At the r2SCAN+U level, tetragonal TaVO₄ in I4₁md shows a calculated direct gap E_g^dir of 1.36 eV and a bandgap calculated with spin–orbit coupling (SOC) of 1.26 eV.
At the r²SCAN level, monoclinic YPO₄ in P2₁/c (at 300 K) shows a median phonon mean free path for heat conduction of 16 nm, a median group velocity of heat-carrying phonons of 3.2 km/s and a median heat-carrier lifetime of 4.4 ps.
At the r²SCAN level, anatase TiO2 in I41/amd (-0.75% uniaxial strain along [100]) shows a strain energy per atom of 0.492 meV per atom and a σ (uniaxial, tension positive) of -1.840 GPa.
According to r²SCAN, orthorhombic Na₂LiTlI₄ in Cmmm (-0.5% biaxial strain in the (010) plane) has a V/N of 34.4 Å³ per atom.
According to HSE06, rhombohedral Rh₃InSnSe₂ in R3̄m has a bandgap calculated with spin–orbit coupling (SOC) of 0.00 eV.
At the PBEsol+DMFT level, D022 NbAl₃ in I4/mmm shows a max. long-lived d moment (PM state) of 0.000 Bohr magnetons, a highest instantaneous on-site magnetic moment of the d electrons of 1.700 Bohr magnetons and a ratio of the quasiparticle effective mass to the band mass of 1.084.
According to r²SCAN, triclinic La₂W₂O₇(TeO₃)₂ in P1̄ has a ΔE_f of -2.43 eV atom⁻¹.
According to r2SCAN shifted to the HSE06 gap, tetragonal Cu₁₀Zn₂Sb₄S₁₃ in I4̄2m has a n_∞ of 3.03, an electronic dielectric constant of 9.18, a n(589 nm) of 3.56, an optical anisotropy Δn in the long-wavelength limit of 0.073, a Δn at 589 nm of 0.173 and a direct absorption onset at α = 1 μm⁻¹ of 1.70 eV.
According to r2SCAN+U, NiMn2O4 in Imma has a u_rms(O) along a at 298 K of 0.072 Å, a root mean square displacement (RMSD) of O along the crystallographic b axis at 298 K of 0.075 Å and a u_rms,∥c(O, 298 K) of 0.073 Å.
At the r2SCAN+D3(BJ) level, monoclinic ZrS₃ in P2₁/m shows a hole effective mass (harmonic mean over directions) of 0.709 m_e. In experiments on it, the hole mass is 0.87 m_e (along b, nano-ARPES).
At the r2SCAN+rVV10 with HSE06 band edges level, a hydrogen interstitial defect in tetragonal BiAl₂Se₄ in P4/nnc (in the growth that favours it most) shows a defect formation energy at the valence band maximum (q = +1) of 0.23 eV, a defect formation energy at the valence band maximum (q = 0) of 2.33 eV and a defect formation energy at the valence band maximum (q = -1) of 4.10 eV.
At the r²SCAN level, the CaTi2O4-type MgAl₂O₄(130) surface (top layer MgO, then 2 O, from the bulk band edges) shows a surface electron affinity of -0.31 eV.
According to PBEsol, monoclinic Ge₅S₃Te₂ in C2/m has a G_Hill of 42.82 GPa, a Hill-averaged Young's modulus of 102.8 GPa, a Poisson's ratio from the Hill-averaged bulk and shear moduli of 0.201, a v_L (polycrystal) of 4.576 km/s, a polycrystalline shear wave velocity of 2.800 km/s and a Θ_D (elastic) of 329.9 K.
At the r²SCAN level, NaTl-type LiIn shows a reflectance at a wavelength of 450 nm of 67 %, a reflectance at a wavelength of 550 nm of 61 %, a reflectance at a wavelength of 633 nm of 57 % and a reflectance at a wavelength of 650 nm of 56 %.
At the SevenNet-0 (machine-learned potential) level, a neutral S vacancy (site 1 of 7) in Nb3MoS7Se in R3m (36-atom cell, from the pure elements) (remark: doubtful: it includes the strain energy of another functional's geometry) shows a formation energy of 2.55 eV.
At the r2SCAN+rVV10 with HSE06 band edges level, arsenic at the silicon position in monoclinic SiS₂ in P2₁/c (in the growth that favours it most) shows a defect formation energy with E_F halfway between the VBM and CBM of 1.08 eV.
At the r²SCAN level, orthorhombic Sr₃Rh₂Sn₇ in Cmmm shows a V/N of 26.6 Å³ per atom.
At the r²SCAN level, trigonal BaSr₂ZnSi₂O₈ in P3̄m1 shows a V/N of 13.2 Å³ per atom.
At the vdW-DF-cx level, trigonal Mg₂H₂O₃ in P3̄m1 shows a V/N of 8.7 Å³ per atom.
At the r2SCAN+rVV10 level, MgInF3 in C2/m shows a Mg-projected mean phonon frequency of 360 1/cm, an In-projected mean phonon frequency of 70 1/cm and a F-projected mean phonon frequency of 272 1/cm.
At the r2SCAN+U level, tetragonal Ba₅Sm₈Mn₄O₂₁ in I4/m shows an incompressibility of 120 GPa.
According to r²SCAN, orthorhombic TaW₂ in Cmcm has a reflectance at a wavelength of 450 nm of 51 %, a reflectance at a wavelength of 550 nm of 54 %, a reflectance at a wavelength of 633 nm of 58 % and a reflectance at a wavelength of 650 nm of 59 %.
According to r²SCAN, tetragonal Sc₂Ir₅InB₂ in P4/mbm has a plasma frequency ω_p of 1.59 eV, a r.m.s. Fermi speed of 3.08 ×10⁵ m/s, a ρλ of 66.3 ×10⁻¹⁶ Ω m², a minimum plasma energy ħω_p of 1.14 eV, a maximum plasma energy ħω_p of 2.25 eV and a ρ_0λ along the best axis of 38.7 ×10⁻¹⁶ Ω m².
At the optB88-vdW level, tetragonal LuGeTe in P4/nmm (on the lattice of ScGeTe) shows a calculated band-gap energy of 0.00 eV.